DFT results

| compound | symmetry | system | experiment | theory | remark | result |
|---|---|---|---|---|---|---|
| Sr2AgIrO6 | P-1 | - | - | r2SCAN shifted to the HSE06 gap | - | refractive index extrapolated to infinite wavelength 3.04; high-frequency dielectric constant 9.27; 589 nm refractive index 2.67; long-wavelength birefringence 0.837; birefringence value (Δn) at λ = 589 nm 0.209; photon energy at which the direct absorption coefficient reaches 1 μm⁻¹ 1.59 eV |
| RaCaMgAs2 | Cmc21 | - | - | r2SCAN+rVV10 | - | energy above the convex hull 0.0 meV atom⁻¹; cohesive energy Ec 3.63 eV atom⁻¹; density ρ 5.05 g/cm³; formation energy with SOC -1.262 eV atom⁻¹ |
| Bi₂O₂(TeO₃) | P1 | - | Bi2O2(TeO3) (Aem2): volume = 16.48 Å³/atom (diffraction) | r2SCAN+rVV10 | - | average volume per atom 16 Å^3/atom |
| a-Sn-In-Ga-O (cation ratio Sn:In:Ga = 45:32:23) | - | - | - | r2SCAN+rVV10 | a learned potential made the glass; this method failed its lab check; its conductivities tend to be low | AF thermal conductivity at 100 K 0.440 W/(m·K); AF thermal conductivity at 150 K 0.584 W/(m·K); AF thermal conductivity at 200 K 0.685 W/(m·K); AF thermal conductivity at 250 K 0.756 W/(m·K); AF thermal conductivity at 400 K 0.868 W/(m·K); AF thermal conductivity at 500 K 0.902 W/(m·K) |
| YAg₇F₁₂ | P1̄ | - | - | r2SCAN | - | maximum spin moment within an atomic sphere 0.50 μ_B |
| Zn2Fe3RhO8 | R-3m | at 600 K | - | r2SCAN+U | - | median mean free path of heat carriers 73 nm; median phonon group velocity (heat-carrying modes) 3.3 km/s; median relaxation time τ of the heat carriers 16 ps |
| HfNbMn₄ | P3̄m1 | - | - | r2SCAN | - | bare plasma frequency ωpl 1.63 eV; Fermi velocity vF (rms) 1.49 ×10⁵ m/s; ρλ 31.3 ×10⁻¹⁶ Ω m²; smallest principal plasma frequency 1.47 eV; ħω_p (max) 1.92 eV; ρλ product along the best axis 23.2 ×10⁻¹⁶ Ω m² |
| SrSbAsO6 | P312 | - | - | r2SCAN | signs depend on the cell's orientation | d14 coefficient -2.6 pC/N; d22 coefficient 1.9 pC/N |
| VCr₃B₂ | Fmm2 | +1.6% uniaxial strain along [001] | - | HISS | - | lowest Γ-point phonon frequency excluding acoustic modes (imaginary reported as negative) -124.1 1/cm |
| NaN₄ | I4₁/amd | face: (0 0 1) | - | a learned potential, on slabs that it relaxed and DFT didn't | - | Wulff-averaged surface energy from slabs optimized by a machine learning interatomic potential without DFT relaxation 0.19 J m⁻²; area fraction of the dominant facet family in the Wulff shape (MLIP-relaxed slabs, no DFT relaxation) 35 %; Wulff shape flatness (MLIP-relaxed slabs, no DFT relaxation) 1.74; elongation of the Wulff polyhedron based on surface slabs relaxed by a machine-learned force field instead of DFT 1; ECS sphericity from MLFF-relaxed slabs without DFT relaxation 0.89; {001} contribution to the surface area of the equilibrium crystal shape (ECS), from slabs optimized with an ML potential rather than DFT 19 % |
| BiInO₃ | Pnma | (100) slab, terminated by 2 O over BiO, from the bulk band edges | - | HSE06 | - | surface electron affinity χ 2.9 eV |
| ScHf₃ | Pm3̄m | - | - | G0W0@r2SCAN | - | excited-electron lifetime at 2 eV from one-shot GW 3.4 fs; G0W0 electron inelastic mean free path at 2 eV 1.2 nm; G0W0 electron inelastic mean free path at 5 eV 0.4 nm; inelastic lifetime τ of 2 eV holes in the G0W0 approximation 2.1 fs; inelastic mean free path (IMFP) of 2 eV holes from G₀W₀ 1.0 nm |
| Sc₂Mg₆Zr | P6/mmm | - | - | r2SCAN | - | enthalpy of formation 0.0 eV atom⁻¹ |
| Y₃ZnGa | Cmcm | - | - | r2SCAN | - | single-crystal elastic constant C11 115 GPa; single-crystal elastic constant C12 46.1 GPa; single-crystal elastic constant C13 25.7 GPa; single-crystal elastic constant C22 84.6 GPa; single-crystal elastic constant C23 43.3 GPa; single-crystal elastic constant C33 111 GPa |
| tetragonal YOF | - | carbon substituting for oxygen (CO) | - | r2SCAN with HSE06 band edges | - | trap level Et − Ev (4+/2+) 2.71 eV; trap depth Ec − Et (4+/2+) 3.92 eV; trap level Et − Ev (2+/+) 3.07 eV; trap depth Ec − Et (2+/+) 3.56 eV; trap level Et − Ev (-/2-) 4.00 eV; trap depth Ec − Et (-/2-) 2.63 eV |
| YPt2In | P63/mmc | - | - | r2SCAN | - | electron occupation of the 4d subshell per yttrium atom 2.0; band center ε_4d − EF of occupied Y states -2.86 eV; electron occupation of the 5d subshell per platinum atom 9.0; band center ε_5d − EF of occupied Pt states -3.24 eV; electron occupation of the 5s subshell per indium atom 1.2; band center ε_5s − EF of occupied In states -6.29 eV |